At the r2SCAN level, Mo3Ni in Pm-3m shows a volume of 14.3 A^3/atom.

As measured, BaNiO2 (Cmcm) has a volume of 15.66 Å³/atom (diffraction). At the r2SCAN+rVV10 level, BaNiO2 in Cmcm shows a volume of 15.4 A^3/atom.

According to r2SCAN, Pb2MgSe2Te in I4/mmm has a volume of 28.4 A^3/atom.

According to r2SCANh, Rb2NaOsO6 in Fmm2 has a volume of 15.3 A^3/atom.

In experiments on FeS2 (Pnnm), the volume is 13.61 Å³/atom (diffraction). At the LDA level, marcasite FeS2 shows a volume of 12.7 A^3/atom.

In the lab, Hg3Tl (Pm-3m) shows a volume of 24.72 Å³/atom (diffraction). According to r2SCAN, Hg3Tl in Pm-3m has a volume of 27.4 A^3/atom.

At the r2SCAN level, LiGaTiO4 in P4_122 shows a volume of 10.0 A^3/atom.

According to rVV10, Sn4SSeTe2 in Pm has a volume of 31.1 A^3/atom.

Experimentally, NaBr (Fm-3m) has a volume of 26.64 Å³/atom (diffraction). According to PET-OMAD-S (machine-learned potential), rock salt NaBr has a volume of 26.1 A^3/atom.

According to r2SCAN, Na5InO4 in P21212 has a volume of 14.5 A^3/atom.

Experimentally, unstrained Li2Te (Fm-3m) has a volume of 22.93 Å³/atom (diffraction). At the PET-OMAD-S+D3(BJ) (machine-learned potential) level, antifluorite Li2Te in Fm-3m (uniaxial strain ε = +1.2% along [111]) shows a volume of 20.9 A^3/atom.

According to r2SCAN+rVV10, LiSrF3 in Pnma has a volume of 11.4 A^3/atom.

At the r2SCAN level, HfRhGe in P-62m shows a volume of 16.3 A^3/atom.

According to HSEsol, NaGaSiS4 in I-4 has a volume of 23.2 A^3/atom.

In experiments on GaCuS2 (I-42d), the volume is 18.75 Å³/atom (diffraction). At the PET-OMAD-S (machine-learned potential) level, GaCuS2 in P3m1 shows a volume of 16.7 A^3/atom.

According to r2SCAN, Ba4Pa2O9 in C2 (without spin polarization) has a volume of 18.3 A^3/atom.

In the lab, InP (F-43m) at ambient pressure shows a volume of 25.41 Å³/atom (diffraction). According to PBEsol, zinc-blende InP in F-43m (at 4 GPa) has a volume of 24.0 A^3/atom.

According to r2SCAN+rVV10, RaGa2Te4 in I422 has a volume of 36.3 A^3/atom.

According to r2SCAN+rVV10, Sr2TlN in Cmcm has a volume of 25.8 A^3/atom.

At the EAM (force field) level, L10 NiCu shows a volume of 11.3 A^3/atom.

At the rSCAN level, Ge3Si in P3m1 shows a volume of 22.1 A^3/atom.

At the PBE level, Ni2O3 in Pbcn shows a volume of 8.9 A^3/atom.

In the lab, Na3Sb (P63/mmc) shows a volume of 29.48 Å³/atom (diffraction). At the LDA level, Na3As-type Na3Sb shows a volume of 27.3 A^3/atom.

At the r2SCAN level, Cu5ZnAl3 in P-62m shows a volume of 12.8 A^3/atom.